{"compound": "tetragonal Pb4Sb2S", "space_group": "#139", "method": "PET-MAD-S 1.6 (machine-learned potential)", "frequency of the lowest Γ-point optical mode (negative values denote imaginary frequencies) [cm⁻¹]": -71.01}
{"compound": "trigonal InGa3P2As2", "space_group": "#156", "system": "P = 4 GPa", "method": "DFT-HSE06", "frequency of the lowest Γ-point optical mode (negative values denote imaginary frequencies) [cm⁻¹]": 46.75}
{"compound": "PbSnTe2", "space_group": "R3m", "system": "-1.2% uniaxial strain along [1-100]", "method": "HISS", "frequency of the lowest Γ-point optical mode (negative values denote imaginary frequencies) [cm⁻¹]": 40.13}
{"compound": "tetragonal NaBaTi2O6", "space_group": "#123", "method": "DFT-PBEsol", "remark": "doubtful: two programs disagree under PBEsol", "frequency of the lowest Γ-point optical mode (negative values denote imaginary frequencies) [cm⁻¹]": -81.53}
{"compound": "hexagonal ZrAu3", "space_group": "#194", "method": "PET-MAD-S 1.6 (machine-learned potential)", "frequency of the lowest Γ-point optical mode (negative values denote imaginary frequencies) [cm⁻¹]": 15.12}
{"compound": "hexagonal LiICl2", "space_group": "#194", "method": "DFT-r2SCAN", "frequency of the lowest Γ-point optical mode (negative values denote imaginary frequencies) [cm⁻¹]": -31.24}
{"compound": "trigonal AlB2P3", "space_group": "#156", "system": "+0.75% uniaxial strain parallel to [0001]", "method": "DFT-PBEsol", "frequency of the lowest Γ-point optical mode (negative values denote imaginary frequencies) [cm⁻¹]": 111.6}
{"compound": "monoclinic ZrNbCN", "space_group": "#11", "method": "PET-OMat-S (machine-learned potential)", "frequency of the lowest Γ-point optical mode (negative values denote imaginary frequencies) [cm⁻¹]": 127.5}
{"compound": "tetragonal CdSn4Te5", "space_group": "#79", "method": "DFT-r2SCAN", "frequency of the lowest Γ-point optical mode (negative values denote imaginary frequencies) [cm⁻¹]": -25.63}
{"compound": "SC16 GaAs", "system": "biaxially strained by +1.5% in the (111) plane", "method": "DFT-r2SCAN", "remark": "doubtful: differences from other cells or methods may come from unequal k-meshes, smearings or other settings", "frequency of the lowest Γ-point optical mode (negative values denote imaginary frequencies) [cm⁻¹]": 70.61}
{"compound": "monoclinic SiGeO4", "space_group": "#13", "method": "DFT-PBEsol", "frequency of the lowest Γ-point optical mode (negative values denote imaginary frequencies) [cm⁻¹]": 204.2, "average lattice thermal conductivity at 300 K [W/(m·K)]": 27.86, "mean κ_lat of the monoisotopic crystal at T = 300 K [W/(m·K)]": 28.87}
{"compound": "PdNiAuIn", "space_group": "Pmmm", "system": "-2% biaxial strain in the (001) plane", "method": "HSE03", "frequency of the lowest Γ-point optical mode (negative values denote imaginary frequencies) [cm⁻¹]": 89.42}
{"compound": "Ga2Al3O8", "space_group": "C2/m", "system": "+1% biaxial strain in the (010) plane", "method": "SevenNet-0 (machine-learned potential)", "frequency of the lowest Γ-point optical mode (negative values denote imaginary frequencies) [cm⁻¹]": 143.0}
{"compound": "tetragonal TiHf2Ga", "space_group": "#123", "method": "PET-OMat-S (machine-learned potential)", "frequency of the lowest Γ-point optical mode (negative values denote imaginary frequencies) [cm⁻¹]": 125.6}
{"compound": "orthorhombic BaSr2S3", "space_group": "#71", "method": "DFT-HSE06", "frequency of the lowest Γ-point optical mode (negative values denote imaginary frequencies) [cm⁻¹]": 84.89}
{"compound": "monoclinic Ca2Ag2ZnNi7", "space_group": "#6", "method": "MACE-MPA-0 (machine-learned potential)", "frequency of the lowest Γ-point optical mode (negative values denote imaginary frequencies) [cm⁻¹]": 81.24}
{"compound": "cubic Ni2AuSn", "space_group": "#225", "method": "BEEF-vdW", "frequency of the lowest Γ-point optical mode (negative values denote imaginary frequencies) [cm⁻¹]": 124.8}
{"compound": "tetragonal FeIr2Cd3", "space_group": "#123", "method": "MACE-MPA-0 (machine-learned potential)", "remark": "not the ground state", "frequency of the lowest Γ-point optical mode (negative values denote imaginary frequencies) [cm⁻¹]": 72.60}
{"compound": "CuSnPTe", "space_group": "R3m", "system": "on the lattice of CuSnAsTe", "method": "PET-MAD-S 1.6 (machine-learned potential)", "frequency of the lowest Γ-point optical mode (negative values denote imaginary frequencies) [cm⁻¹]": 46.08}
{"compound": "wurtzite MgTe", "system": "-1% uniaxial strain parallel to [11-20]", "method": "DFT (LDA)", "frequency of the lowest Γ-point optical mode (negative values denote imaginary frequencies) [cm⁻¹]": 35.82, "orientationally averaged electronic relative permittivity ε_r,∞": 5.617, "directionally averaged long-wavelength refractive index": 2.370}
{"compound": "orthorhombic TeO2", "space_group": "#43", "system": "+3% biaxial strain parallel to (001), zero out-of-plane strain", "method": "DFT-r2SCAN", "frequency of the lowest Γ-point optical mode (negative values denote imaginary frequencies) [cm⁻¹]": 120.8, "orientationally averaged electronic relative permittivity ε_r,∞": 4.326, "directionally averaged long-wavelength refractive index": 2.080, "measured": "unstrained TeO2 (alpha, tetragonal paratellurite, P41212): electronic permittivity 5.38 (single crystal, along c, 300 K, FT-IR reflectance); unstrained TeO2 (phase not stated): refractive index 2.26 (at 633 nm, circularly polarised light)"}
{"compound": "TiNbMg", "space_group": "Imm2", "method": "DFT-PBEsol", "frequency of the lowest Γ-point optical mode (negative values denote imaginary frequencies) [cm⁻¹]": 178.9, "total EPC strength λ": 0.328, "electron MFP at 300 K [nm]": 6.839}
{"compound": "tetragonal ZrGeSb", "space_group": "#129", "system": "+2% uniaxial strain parallel to [001]", "method": "DFT-PBEsol", "frequency of the lowest Γ-point optical mode (negative values denote imaginary frequencies) [cm⁻¹]": 98.23}
{"compound": "Sn3InO", "space_group": "Pm-3m", "system": "+2% biaxial strain in the (001) plane, other dimensions held", "method": "DFT-r2SCAN", "frequency of the lowest Γ-point optical mode (negative values denote imaginary frequencies) [cm⁻¹]": -229.5}
{"compound": "monoclinic AlBiSe", "space_group": "#11", "system": "uniaxially strained by +2.4% along [010], zero transverse strain", "method": "DFT (LDA)", "frequency of the lowest Γ-point optical mode (negative values denote imaginary frequencies) [cm⁻¹]": 49.27}
{"compound": "triclinic InSeCl7", "space_group": "#1", "method": "PET-MAD-S 1.6+D3(BJ) (machine-learned potential)", "frequency of the lowest Γ-point optical mode (negative values denote imaginary frequencies) [cm⁻¹]": 32.86}
{"compound": "CdHg2ZnTeS3", "space_group": "Amm2", "system": "+2.25% shear strain between [010] and [001]", "method": "DFT-PBEsol", "frequency of the lowest Γ-point optical mode (negative values denote imaginary frequencies) [cm⁻¹]": 23.87}
{"compound": "NbV3Ni8", "space_group": "Immm", "system": "-0.5% biaxial strain in the (001) plane", "method": "CHGNet 0.3.0 (machine-learned potential)", "frequency of the lowest Γ-point optical mode (negative values denote imaginary frequencies) [cm⁻¹]": -79.59}
{"compound": "orthorhombic In2TaAsO8", "space_group": "#65", "method": "DFT-r2SCAN", "frequency of the lowest Γ-point optical mode (negative values denote imaginary frequencies) [cm⁻¹]": -72.63, "orientationally averaged electronic relative permittivity ε_r,∞": 4.614, "directionally averaged long-wavelength refractive index": 2.148}
{"compound": "tetragonal CsMg4PAs2", "space_group": "#123", "system": "P = 1.5 GPa", "method": "r2SCAN+D3(BJ)", "frequency of the lowest Γ-point optical mode (negative values denote imaginary frequencies) [cm⁻¹]": 56.34, "orientationally averaged electronic relative permittivity ε_r,∞": 6.436, "directionally averaged long-wavelength refractive index": 2.537}
{"compound": "triclinic Na2CdZn3AlGaS8", "space_group": "#1", "method": "DFT-r2SCAN", "frequency of the lowest Γ-point optical mode (negative values denote imaginary frequencies) [cm⁻¹]": 56.08, "orientationally averaged electronic relative permittivity ε_r,∞": 4.662, "directionally averaged long-wavelength refractive index": 2.159}
{"compound": "trigonal Zn3Ga3Te2SeI3", "space_group": "#157", "system": "lattice fixed to that of Hg3Ga3Te2SeI3", "method": "r2SCAN+D3(BJ)", "frequency of the lowest Γ-point optical mode (negative values denote imaginary frequencies) [cm⁻¹]": 44.35}